Values from experiment

Experiments find that Ho2Ni2In (orthorhombic Mn2AlB2-type, Cmmm, 10 atoms per cell, 20.2 K, powder neutron diffraction) has a unit cell volume of 204.3 Å³. Experiments find that NH3 (P213, 16 atoms per cell) has a unit cell volume of 135.6 Å³. Experiments find that C6H7O2N4Cl (C2/c, Z = 8, 120 K, diffraction) has a unit cell volume of 1629 Å³. Experiments find that H7C3N2O3 (P21/c, Z = 4, 300 K, diffraction) has a unit cell volume of 548.3 Å³. Experiments find that H4PbC4O4 (P21/c, 52 atoms per cell, 291 K, diffraction) has a unit cell volume of 567.6 Å³. Experiments find that LiSrN (P42/mmc, Z = 2) has a unit cell volume of 109.1 Å³. Experiments find that ScAl (Pm-3m, 2 atoms per cell) has a unit cell volume of 38.89 Å³. Experiments find that Tm6WO12 (R-3, hexagonal axes, Z = 3) has a unit cell volume of 748.8 Å³.